formula & symmetry & case & theory & remark & result & experiment \\
\hline
Sb16O23 & P-421m & gap: HSE06, wavelength: 589, thickness: 500 & r2SCAN meta-GGA & - & calculated Kane energy EP of the lowest direct interband transition 0.00 eV & - \\
NbP & P-6m2 & - & DFT-LDA & - & product of resistivity and electron mean free path in the ab plane 41.90 10⁻¹⁶ Ω m²; ρ0λ along c 28.63 10⁻¹⁶ Ω m² & - \\
LiBa2Au & Amm2 & - & r2SCAN meta-GGA & - & calculated density 5.35 g/cm³; energy above the lowest-energy combination of other phases 42 meV atom⁻¹; atomization energy per atom 2.66 eV atom⁻¹; DOS at the Fermi level 0.80 per eV per atom & - \\
SrCo2Ga2 & I4/mmm & - & r2SCAN meta-GGA & - & volume per atom 18.4 Å³ per atom & - \\
TiAgCu2 & I-4m2 & - & EAM (force field) & doubtful: it relaxed to a cell whose proportions differ from the given one's by over 8% & elastic tensor component C11 115.2 GPa; elastic tensor component C12 118.7 GPa; elastic tensor component C13 101.0 GPa; elastic tensor component C33 148.3 GPa; elastic tensor component C44 49.31 GPa & - \\
KCoFe3O7 & P3 & transition: Néel & PBE+U fit to orders, mean field & - & mean-field T_N from exchange constants fitted to magnetic orderings 1807 K & - \\
ordered Rb0.5Li0.5LaS2 & R-3m & - & r2SCAN+rVV10 & - & calculated density 3.90 g/cm³; energy above the lowest-energy combination of other phases 39 meV atom⁻¹; atomization energy per atom 5.04 eV atom⁻¹ & - \\
KC4N3 & Pmmn & - & r2SCAN meta-GGA & - & volume per atom 18.2 Å³ per atom & - \\
Li4O(OH)2 & C2/m & element: Li, temperature: 600, vacancies: 2 & PET-MAD corrected by r2SCAN, by classical dynamics & an upper limit & log₁₀ of the lithium self-diffusion coefficient (or its upper limit) from molecular dynamics with a DFT-corrected interatomic potential at 600 K with 2% of Li sites vacant -6.21 cm²/s; log σ_ion (or upper bound) for Li at T = 600 K and 2% Li-site vacancy concentration -1.01 log₁₀ of S/cm & - \\
CsCl-type YZn & - & - & DFT (PBE) & - & volume per atom 22.8 Å³ per atom & volume 22.90 Å³/atom (diffraction) \\
ScIn2AlN4 & Cmmm & - & PET-OMAD-S (machine-learned potential) & - & bulk modulus 199 GPa & - \\
AgAl4 & I4/m & - & DFT-LDA & - & density of states N(E) averaged over approximately EF ± 0.2 eV 0.343 states/eV per atom & - \\
FeIrSi & Pnma & - & r2SCAN meta-GGA & - & calculated density 11.20 g/cm³; atomization energy per atom 5.92 eV atom⁻¹; DOS at the Fermi level 0.15 per eV per atom & - \\
RbMg8Se8Br & Pm & - & r2SCANh & - & calculated energy gap 3.82 eV & - \\
Ru2RhAg & P3m1 & - & r2SCAN meta-GGA & - & θD from elastic constants 390.4 K & - \\
TlAgS & Pnma & - & r2SCAN meta-GGA & - & average electron effective mass 0.39 mₑ & - \\
In2AlP2As & P3m1 & - & DFT (PBE) & - & calculated minimum vertical band gap 0.816 eV & - \\
Li2Ca5Hf10N16 & R-3m & - & r2SCAN+rVV10 & - & volume per atom 12.0 Å³ per atom & - \\
CaMg2C3N6 & C2/m & - & DFT (PBEsol) & - & hole conductivity effective mass (directional harmonic mean) 1.060 mₑ; modulus of rigidity (Hill average) 26.70 GPa; VRH Young's modulus 73.08 GPa; highest zone-center phonon frequency of the computed cell 2120 1/cm; ΔH_mix relative to CaCN2 (R-3m) and MgCN2 (R-3m) 12.46 meV atom⁻¹; Poisson's ratio (Voigt–Reuss–Hill average) 0.369 & - \\
rock-salt CaTe & Fm-3m & P = 1 GPa & DFT (PBE) & - & hole conductivity effective mass (directional harmonic mean) 0.308 mₑ & - \\
Pt3BrCl5 & P21 & - & HSE06 hybrid DFT & - & calculated energy gap 2.19 eV & - \\
BaPd2Cd2 & I4/mmm & - & r2SCAN meta-GGA & - & calculated density 7.94 g/cm³; atomization energy per atom 2.98 eV atom⁻¹; DOS at the Fermi level 0.34 per eV per atom & - \\
RbLaO2 & R-3m & - & DFT-LDA & - & volume per atom 18.7 Å³ per atom & volume 19.82 Å³/atom (diffraction) \\
ScAg2Mg & Fm-3m & - & DFT (PBEsol) & - & density of states N(E) averaged over approximately EF ± 0.2 eV 0.678 states/eV per atom; mean magnitude of the group velocity on the Fermi surface 5.160 10⁵ m/s; modulus of rigidity (Hill average) 31.73 GPa; VRH Young's modulus 84.47 GPa; elastic tensor component C11 105.3 GPa; elastic tensor component C12 72.35 GPa & - \\
LiPd2Tl & Fm-3m & - & DFT (PBE) & - & calculated density 10.52 g/cm³; energy above the lowest-energy combination of other phases 31 meV atom⁻¹; atomization energy per atom 3.12 eV atom⁻¹; DOS at the Fermi level 0.44 per eV per atom & - \\
Cu3TaSe3S & R3m & - & PBE, averaged at 300 K & - & ⟨mh*⟩ 0.93 mₑ & - \\
CuZnBS3 & Cc & - & HSEsol & - & calculated minimum vertical gap between the valence and conduction bands 2.79 eV; calculated density 4.21 g/cm³; energy above the lowest-energy combination of other phases 39 meV atom⁻¹ & - \\
ordered MgS0.5Se0.5 & P3m1 & ε_[0001] = +1%, uniaxial & PBE0@PBE & - & calculated energy gap 4.46 eV & - \\
LaCrOS2 & Pnma & - & r2SCAN meta-GGA & - & calculated minimum vertical gap between the valence and conduction bands 1.62 eV & - \\
Hf2TiC2F2 & R-3m & - & r2SCAN+rVV10 & - & volume per atom 12.1 Å³ per atom & - \\
Ag7Sb & P-6m2 & - & r2SCAN meta-GGA & - & magnetic moment 0.00 μ_B/atom & - \\
tetragonal BaO2 & I4/mmm & applied [110]–[001] shear of +4.5% & HSE06@PBE & - & calculated minimum vertical band gap 3.949 eV & - \\